Calculated properties

## Fe5Si3 in Cmmm, no. 65
r²SCAN results
bulk modulus: 251 GPa
experiment: Fe5Si3 (P63/mcm): bulk modulus 172 GPa (Synchrotron XRD to 96 GPa)

## ZrCrMn in Pm
r²SCAN results
bulk modulus: 89 GPa

## silver
vdW-DF3-opt2 results
bulk modulus: 106 GPa
experiment: bulk modulus 105 GPa (adiabatic)

## orthorhombic lanthanum vanadite
r²SCAN results
bulk modulus: 180 GPa

## Sr2IrZn in R3m
r2SCAN+rVV10 results
bulk modulus: 28 GPa

## InLuN2 in I41/amd, no. 141
GGA-PBEsol results
bulk modulus: 179 GPa

## PtMg8Ge2 in C2/m, no. 12
r²SCAN results
bulk modulus: 55 GPa

## antimony phosphate in P21/m, no. 11
r2SCAN+rVV10 results
bulk modulus: 46 GPa
experiment: bulk modulus 36 GPa (monoclinic layered, 300 K, high-pressure powder XRD)

## Hf2CaP3 in P-3m1, no. 164
r²SCAN results
bulk modulus: 106 GPa

## Al2NiLu in Cmcm, no. 63
r²SCAN results
bulk modulus: 106 GPa

## Al2ZnTi in P4/mmm, no. 123
r2SCAN+rVV10 results
bulk modulus: 119 GPa

## Ru3Sc3Ge2P in P-62m, no. 189
r²SCAN results
bulk modulus: 165 GPa

## Mo2W2Nb3 in R-3m, no. 166
GGA-PBEsol results
bulk modulus: 251 GPa

## CoN2F2 in P-3m1
r2SCAN+rVV10 results
bulk modulus: 29 GPa

## MnP-type ruthenium monophosphide
r2SCAN+rVV10 results
bulk modulus: 216 GPa

## V2GaTe4 in C2/m, no. 12
r2SCAN+rVV10 results
bulk modulus: 46 GPa

## SnIn3Ni4O12 in R3, no. 146
r²SCAN results
bulk modulus: 179 GPa

## Cs2RbSb2Cl9 in P-3m1
r2SCAN+rVV10 results
bulk modulus: 16 GPa

## AgY6S5 in C2/m, no. 12
r²SCAN results
bulk modulus: 88 GPa

## SbSiTe3 in R-3, no. 148
r2SCAN+D4 results
bulk modulus: 23 GPa

## IrMnO4 in I41md, no. 109
r2SCAN+rVV10 results
bulk modulus: 277 GPa

## ordered InAs0.875Sb0.125 in P-4m2, no. 115
PET-OMAD-S (machine-learned potential) results
bulk modulus: 51 GPa

## VInCaF6 in P312, no. 149
PET-OMat-S (machine-learned potential) results
bulk modulus: 27 GPa

## MgEu9B20O41S2 in P63/m, no. 176
PBEsol, Reuss's bound at 300 K, on the crystal relaxed again in that results
bulk modulus: 125 GPa

## PdCoTeO6 in P-31c, no. 163
r2SCAN+U results
bulk modulus: 147 GPa

## Zn2NiSr in R3m, no. 160
r²SCAN results
bulk modulus: 58 GPa

## Sc4TaRu5 in P4/mmm
r²SCAN results
bulk modulus: 173 GPa

## La2ScAlS6 in P21/c
r²SCAN results
bulk modulus: 83 GPa

## W3O7N in Amm2, no. 38
r²SCAN results
bulk modulus: 211 GPa

## MgTe6O13 in R-3
r²SCAN results
bulk modulus: 47 GPa

## BaIrO3 in P63mc
r²SCAN results
bulk modulus: 68 GPa

## SnCu2Ca2 in Immm, no. 71
r²SCAN results
bulk modulus: 57 GPa